First-principles data

Crystal  Symmetry  Case  experiment  Functional  Result
CsLiBrCl  No. 63  -  -  r2SCAN+rVV10  magnetic moment per atom 0.0 μB per atom
Y3Mn4ZnAl  No. 12  -  -  r2SCAN+rVV10  energy gain of the FM state over the most stable alternative spin configuration -107 meV per magnetic atom
Rb2HgF4  No. 123  -  -  HSE06 hybrid DFT  E_form -2.2 eV per atom
SrPdSi  No. 198  -  -  DFT (PBEsol)  λ⟨ω²⟩ 82 meV²; ω_log 14.8 meV
LiCu2Si  Fm-3m  on the lattice of LiCu2Ge  -  r2SCAN meta-GGA  calculated band-gap energy 0.0 eV
Hf2CN  No. 160  -  -  DFT (PBEsol)  density of states within about 0.2 eV of the Fermi energy 0.322 states/eV per atom; average Fermi velocity 5.269 10⁵ m/s; unscreened plasma energy averaged over polarisation directions 4.265 eV; ab-plane unscreened plasma frequency 4.191 eV; intraband plasma frequency ωp (E ∥ c) 4.411 eV; directionally averaged resistivity–mean free path product 15.41 10⁻¹⁶ Ω m²
HfSSe  No. 12  2D sheet, 2-layer  -  PET-OMat-S+D3(BJ) (machine-learned potential)  cleavage energy 0.4 J/m2
LaCo2As2  No. 139  -  net moment 0.176 μB/atom (with 1.98 Co atoms per formula unit, at 10 K, from the magnetisation in a field, on a polycrystal)  r2SCAN meta-GGA  maximum on-site magnetic moment 1.03 Bohr magnetons; Js 0.27 T; absolute value of the spin polarization at EF 4 %; energy gain of the FM state over the most stable alternative spin configuration 5.2 meV per magnetic atom
TaP  No. 187  lattice parameters set to MoP values  -  DFT (PBEsol)  mean nearest-neighbor separation 2.438 Å; average nearest-neighbor distance at the 6-coordinate Ta site 2.438 Å
InSbSe3  No. 160  2D sheet, 1-layer slab  -  PET-OMAD-S+D3(BJ) (machine-learned potential)  cleavage energy 0.7 J/m2
L12 Ni3Ge  -  12 GPa  -  DFT (PBE)  lowest Γ-point phonon frequency excluding acoustic modes (imaginary reported as negative) 182.9 cm^-1
Zn2H4C(CO3)2  Cm  -  -  r2SCAN meta-GGA  calculated smallest valence-to-conduction band separation at the same k-point 4.46 eV
AlBNP  No. 156  8 GPa  -  DFT (PBEsol)  cell volume per atom 11 Å^3/atom
AuSe  No. 10  -  -  r2SCAN+D4  density 8.53 g/cm³
La2V2As2O3  No. 139  -  -  r2SCAN meta-GGA  density 6.19 g/cm³; cohesive energy per atom 5.87 eV per atom; DOS at the Fermi level 0.282 per eV per atom
K4HCl3  No. 221  -  -  DFT (PBEsol)  cell volume per atom 29 Å^3/atom
B1 RbBr  -  -  band gap 7.7 eV (single crystal)  HSE06 hybrid DFT  calculated band-gap energy 5.5 eV
NO2Cl  No. 113  -  -  optB86b-vdW  density 1.78 g/cm³
rock-salt ZnTe  No. 225  -  ZnTe (F-43m): cohesive energy 2.4 eV per atom; ZnTe (cubic, F-43m): density 5.51 g/cm³ (298 K)  r2SCAN+rVV10  density 6.93 g/cm³; ΔE vs. competing phases 300 meV per atom; cohesive energy per atom 2.33 eV per atom; DOS at the Fermi level 0.50 per eV per atom
SiClF3  R3m  -  -  r2SCAN meta-GGA  cell volume per atom 22 Å^3/atom
rock-salt HfN  No. 225  -  density 14 g/cm³  r2SCAN meta-GGA  density 13.86 g/cm³; ΔE vs. competing phases 38 meV per atom; DOS at the Fermi level 0.30 per eV per atom
KHg5Cl11  C2/m  -  -  r2SCAN+D3  cell volume per atom 27 Å^3/atom
VIrPt2  No. 123  without spin polarization  -  r2SCAN meta-GGA  density 18.33 g/cm³; cohesive energy per atom 6.21 eV per atom; DOS at the Fermi level 1.359 per eV per atom
Mn5O8  No. 12  -  -  r2SCAN meta-GGA  energy gain of the FM state over the most stable alternative spin configuration -42.4 meV per magnetic atom
TcPd2  No. 71  -  -  DFT (PBEsol)  cell volume per atom 14 Å^3/atom
α-PbO2-type SnO2  -  under biaxial strain of -1% in the (010) plane  SnO2 (Pbcn): band gap 3.74 eV (film, optical transmission)  DFT (PBEsol)  calculated band-gap energy 1.3 eV
Zr3Sn8O22  No. 2  -  -  r2SCAN meta-GGA  magnetic moment per atom 0.0 μB per atom
InGaP2  No. 156  -  InGaP2 (alloy, F-43m): electron mass 0.092 m_e (film, optically detected cyclotron resonance)  DFT-LDA  me* 0.09 m_e
Cs2TaCl6  No. 225  -  -  DFT (PBE)  density 3.63 g/cm³; ΔE vs. competing phases -4 meV per atom; cohesive energy per atom 3.74 eV per atom; DOS at the Fermi level 1.07 per eV per atom
TaNbCN  No. 156  -  -  MACE-MPA-0 (machine-learned potential)  elastic constant C44 119.9 GPa; polycrystalline Poisson's ratio ν (Hill average) 0.315; longitudinal wave speed cL in a polycrystal 6.804 km/s; polycrystalline shear wave velocity 3.534 km/s; Debye temperature (elastic) 526.6 K
fluorite-type AuIn2  -  -  formation enthalpy -18 kcal/mol (298.15 K)  revTPSS  E_form -0.2 eV per atom
CaZn2P2  No. 164  -  -  r2SCAN meta-GGA  magnetic moment per atom 0.0 μB per atom